DFT results

Formula  Space group  System  observed  Functional  Remark  Result
ScRu2In  Fm-3m  -  -  LDA  -  net magnetic moment μ 0.00 μB/atom
strontium iron arsenide  I4/mmm  (101) slab, film 11.3 angstroms in thickness  -  LDA  doubtful  electronic density of states near the Fermi level (within about 0.2 eV) 1.156 states/eV per atom
As₂MgO₄  P4₂/mbc  -  -  r²SCAN  -  density ρ 4.04 g/cm³; energy relative to competing phases -29 meV per atom; cohesive energy (E_coh) 4.51 eV per atom
CoF₄Li  P2₁/c  -  ordered moment = 3.62 μB (for Co, at 2 K, by neutron diffraction, on a powder)  PBE  not the ground state  maximum site-projected spin moment 2.941 Bohr magnetons
LuMgIrPd  F-43m  -  -  PBE  -  density ρ 11.62 g/cm³; energy relative to competing phases 67 meV per atom; cohesive energy (E_coh) 4.92 eV per atom; electronic DOS g(E_F) 0.31 per eV per atom
nickel monoaluminide  R3̄m  at the lattice parameters of AgAl  -  LDA  doubtful  mean carrier speed at the Fermi energy 3.558 10⁵ m/s
Be₄ScTi  F4̄3m  -  -  PBE  -  net magnetic moment μ 0.25 μB/atom
Be₃N₃V  P6̄m2  -  -  r²SCAN  -  density ρ 3.95 g/cm³; energy relative to competing phases 41 meV per atom; cohesive energy (E_coh) 5.56 eV per atom
lead fluorochloride  F4̄3m  -  PbClF (P4/nmm): band gap = 5.2 eV (single crystal, reflection spectroscopy)  HSE06  -  calculated minimum vertical gap between the valence and conduction bands 5.23 eV
NbSSe₃Ti  P3m1  pressure: 3 GPa  -  LDA  -  electronic density of states near the Fermi level (within about 0.2 eV) 0.502 states/eV per atom
MnCrF7  Imma  -  -  r2SCAN+U  -  density ρ 3.43 g/cm³
Cl₆KMoV  P3  -  -  r2SCAN+U+rVV10  -  calculated energy gap 2.63 eV
potassium lanthanum sulfide  R3̄m  -  volume = 28.79 Å³/atom (300 K, diffraction)  r²SCAN  -  mean atomic volume 29.2 Å3/atom
H₆IrLa  R3̄m  -  -  HSE06  -  calculated minimum vertical gap between the valence and conduction bands 3.30 eV
D019 Co₃Mo  -  -  volume = 11.69 Å³/atom (diffraction)  r²SCAN  -  mean atomic volume 11.5 Å3/atom
alpha-nickel monosulfide  -  +2.4% (0001) biaxial strain, out-of-plane dimension fixed  -  LDA  -  lowest zone-center optical phonon frequency (negative if imaginary) 65.30 cm-1
rock-salt HfC  Fm-3m  -  resistivity = 45 μΩ cm (rock salt)  r²SCAN  -  electrical resistivity at 300 K 13.1 μΩ cm
ordered HgS₀.₅Te₀.₅  P3m1  ε = +2% along [0001], all other strain components zero  -  Stillinger-Weber (force field)  -  lowest zone-center optical phonon frequency (negative if imaginary) 45.21 cm-1
Cl₆CuTi  P2  -  -  r2SCAN+U+rVV10  -  highest magnetic moment on any atom 0.52 Bohr magnetons; μ_0M_s 0.00 T; ferromagnetic stabilization energy relative to the lowest competing magnetic order -11 meV per magnetic atom
Ba₂BrN  R3̄m  -  -  HSEsol  -  mean atomic volume 28.2 Å3/atom
BaF₆OSc₂  P4/mbm  -  -  r²SCAN  -  net magnetic moment μ 0.00 μB/atom
CdMg₃Te₆Zn₂  Pm  -  -  HSE06@PBE  -  calculated energy gap 1.92 eV
CaCs₂F₆V  Fm3̄m  -  -  r2SCAN+U  -  density ρ 4.62 g/cm³; energy relative to competing phases -10 meV per atom
Br₅HgTl₃  P4/mmm  -  -  r²SCAN  -  ε_∞ 5.62
HgK₂S₄Si  I4̄  gap: HSE06, wavelength: 1064, thickness: 500  -  PBE with independent particles and HSE06's gap  -  electronic contribution to the relative permittivity at the independent-particle level 4.79
SiTi₂  I4/mcm  -  -  r²SCAN  -  electrical resistivity at 300 K 26.4 μΩ cm
Cl₂ISn  P1̄  -  -  r2SCAN+rVV10  -  calculated energy gap 1.86 eV
ordered Hg₀.₅Zn₁.₅Al  P6₃/mmc  -  -  r²SCAN  -  net magnetic moment μ 0.00 μB/atom
BaPbTi2O6  Pmm2  -  -  r²SCAN  -  ΔE_f -2.97 eV per atom
hcp rhenium  -  +1.5% biaxial strain parallel to (101̄0)  -  PBEsol  doubtful  mean carrier speed at the Fermi energy 5.099 10⁵ m/s
TlPb2InSe4  Cmcm  -  -  r2SCAN+rVV10  -  density ρ 7.20 g/cm³; cohesive energy (E_coh) 3.33 eV per atom
B₁₀Er₃Nb₂  P6/mmm  without spin polarization  -  PBE  -  mean atomic volume 10.6 Å3/atom